triclinic FeTlO2 (space group P1) / r2SCAN / volume: 17.3 Å³/atom
K4ZnAsP (space group R3m) / PBE+D3 / volume: 35.1 Å³/atom
tetragonal FeBa3Te2I4 (space group P42/m) / r²SCAN+rVV10 / volume: 37.5 Å³/atom
Sn3I8Cl12 (space group C2) / r²SCAN+rVV10 / volume: 36.7 Å³/atom
trigonal InAg3 (space group P-3m1) / CHGNet 0.3.0 (machine-learned potential) / volume: 19.7 Å³/atom; vs lab value: InAg3 (Pm-3m): volume 17.79 Å³/atom (diffraction)
AuGa2 (space group Fm-3m), at 2.5 GPa / r2SCAN / volume: 18.4 Å³/atom; vs lab value: AuGa2 (Fm-3m) at ambient pressure: volume 18.57 Å³/atom (diffraction)
rhombohedral MoVFeO7 (space group R3) / PBE+U / volume: 18.9 Å³/atom; vs lab value: MoVFeO7 (P-1): volume 14.30 Å³/atom (153 K, diffraction)
hcp Li (space group P63/mmc), +1.5% uniaxial strain along [0001] / PBE / volume: 20.4 Å³/atom; vs lab value: unstrained Li (P63/mmc): volume 21.34 Å³/atom (78 K, diffraction)